First-principles data

- monoclinic C₄H₄BrN₂O₃Rb (No. 14): r2SCAN+rVV10 energy offset between the first and second valence bands 0.00 eV
- tetragonal Sr₅Pd₃ (No. 140): DFT-r2SCAN average Bader volume per Sr atom 24.0 Å3, average Bader volume per Pd atom 42.8 Å3
- a-La₂₂.₇Al₈Zr₃.₈Ta₃.₄O₆₂.₁: DFT-r2SCAN (remark: a learned potential made the glass) DC dielectric constant 21.548
- TaMo (P4/nmm), neutral Mo vacancy (14-fold site), 32-atom cell, Ta-rich: r2SCAN+rVV10 (remark: doubtful: it includes the strain energy of another functional's geometry) energy of formation 3.9 eV
- tetragonal RbAlF₄(100) grown on monoclinic V₂O₅(001): r2SCAN+rVV10 ideal work of separation 0.161 J/m2, shortest nearest-neighbour distance across the interface 2.92 angstrom, interface dipole -0.184 eV
- rhombohedral Cr₂ZnC (No. 166), (112̄0)-oriented surface, 8.4 Å film: DFT (LDA) magnetization M 0.5 μB per atom
- rhombohedral Ag₆ThF₁₂ (No. 148): DFT-r2SCAN intraband plasma frequency 0.44 eV, Fermi-surface rms average of v_F 0.41 ×10⁵ m/s, product of electrical resistivity ρ and carrier mean free path λ 115 ×10⁻¹⁶ Ω m², minimum plasma frequency 0.29 eV, largest principal plasma frequency 0.49 eV, product of bulk resistivity and mean free path (ρ_0λ) along the optimal axis 94.4 ×10⁻¹⁶ Ω m²
- monoclinic Ba₃Ta₂Se₉ (No. 14), on the r2SCAN+rVV10 structure: G₀W₀@r2SCAN, plus r2SCAN's shift by spin-orbit coupling calculated minimum direct energy gap 2.26 eV [observed: band gap 1.6 eV (monoclinic Ba3TM2Se9 type, powder, 298 K, UV-vis diffuse reflectance)]
- hexagonal NbIrP (No. 189): DFT-r2SCAN ε″ (interband, 0.5 eV) 66, ε″ (interband, 0.75 eV) 49, ε″ (interband, 1 eV) 30, ε″ (interband, 1.25 eV) 24, ε″ (interband, 1.5 eV) 29, ε″ (interband, 2 eV) 31
- monoclinic Ba₆Ge₂NF (No. 14): r2SCAN with spin–orbit coupling (remark: The undoped crystal's own electrons and holes change the coefficient by 10 μV/K or more up to 10¹⁸ per cm³ at 600 K and up to 10¹⁹ at 900 K, and the second set's often at heavier doping and lower temperature too. Those values hang on the gap, and on giving electrons and holes the same relaxation time. r2SCAN usually makes a gap too narrow. HSE06 gives these bands a gap of 0.78 eV) intrinsic σ/τ along the most conductive axis at 300 K 2.5e-05 ×10¹⁸ per Ω m s, intrinsic σ/τ along the most conductive axis at 600 K 0.025 ×10¹⁸ per Ω m s, intrinsic σ/τ along the most conductive axis at 900 K 0.29 ×10¹⁸ per Ω m s, undoped σ/τ along the second-best conducting axis at 300 K 1.7e-05 ×10¹⁸ per Ω m s, undoped σ/τ along the second-best conducting axis at 600 K 0.020 ×10¹⁸ per Ω m s, undoped σ/τ along the second-best conducting axis at 900 K 0.27 ×10¹⁸ per Ω m s
- hexagonal Sr₂TeS (No. 194): r2SCAN+rVV10 nearest-neighbour bond length d(Sr–S) 3.06 angstrom, nearest-neighbour bond length d(Sr–Te) 3.29 angstrom
- orthorhombic Li₃PO₄(101)/cubic GaN(111)A: r2SCAN+rVV10 with HSE06 band edges valence-band offset (Li₃PO₄ minus GaN) -2.51 eV, conduction-band offset (Li₃PO₄ minus GaN) 2.45 eV
- monoclinic Ta₄Al₃Si₃ (No. 10), 1 + 1 superlattice: DFT-r2SCAN mean bond length at the Al site for 12-fold coordination 2.804 angstrom, mean bond length at the Si site for 12-fold coordination 2.809 angstrom
- triclinic Re₂Se₃S (No. 2): DFT-HSE06 magnetization M 0.0 μB per atom
- cubic ZrNbFe₄ (No. 216), double counting: fixed, bands: pbesol, kelvin: 600: PBEsol+DMFT at 600 K with a fixed double counting DMFT magnetic-ion character of the band-edge states (lesser of the two edge values, 0 if there is no gap or a broad band defines it) 0.00 %
- tetragonal SrTiAsF (No. 129): DFT-r2SCAN unscreened Drude plasma frequency ħω_p 1.94 eV, smallest principal value of unscreened ħω_p 0.14 eV, lowest plasmon energy 9.51 eV, interband absorption edge 0.34 eV, solar absorptance of an opaque sample 72 %, light transmittance τ_v of a 10 nm layer 47 %
- UMoO5 (Pcca), at 300 K: r2SCAN+U grain-interior phonon thermal conductivity parallel to a at 100 nm grain size 4.4 W m⁻¹ K⁻¹, lattice contribution to the thermal conductivity along b within one grain of size 100 nm 7.4 W m⁻¹ K⁻¹, lattice contribution to the thermal conductivity along c within one grain of size 100 nm 3.2 W m⁻¹ K⁻¹
- Li2CuHgF6 (P21/c): DFT-r2SCAN separation of the two highest valence bands in the VBM spin channel 0.00 eV
- monoclinic Cd₂Si₂AsP₃ (No. 5): DFT-r2SCAN high-frequency relative permittivity 10.0, ionic contribution to the dielectric constant 2.53, refractive index n 3.16, birefringence magnitude 0.049, sub-bandgap reflectance 0.270, electronic polarizability volume 31.3 Å³ per formula unit
- GaSbAl4N2P4 (Cm): DFT-HSE06 mean atomic volume 18 Å3/atom
- Sr2MnInTe5 (Cmc21): r2SCAN+rVV10 EFG V_zz (Mn) 1.65 ×10²¹ V/m², η of the EFG at Mn 0.08, unsigned quadrupole coupling constant (QCC) of Mn 13.2 MHz, max. NQR freq. (Mn) 3.95 MHz, EFG V_zz (In) -5.95 ×10²¹ V/m², η of the EFG at In 0.93
- Ac2GeI2 (R-3m): r2SCAN+rVV10 shifted to the HSE06 gap long-wavelength limit of the optical refractive index n_∞ 3.08, high-frequency relative permittivity 9.48, n at 589 nm 2.41, birefringence Δn at long wavelengths 0.577, 589 nm birefringence 0.928, photon energy at which the direct absorption coefficient reaches 1 μm⁻¹ 0.88 eV
- triclinic Bi₁₄PdBr₁₆ (No. 2): r2SCAN+rVV10 centroid of the occupied Br 4p PDOS (E_VBM = 0) -2.48 eV
- GdTl3 (Pm-3m): DFT-r2SCAN ε″ (interband, 0.5 eV) 124, ε″ (interband, 0.75 eV) 55, ε″ (interband, 1 eV) 41, ε″ (interband, 1.25 eV) 35, ε″ (interband, 1.5 eV) 28, ε″ (interband, 2 eV) 18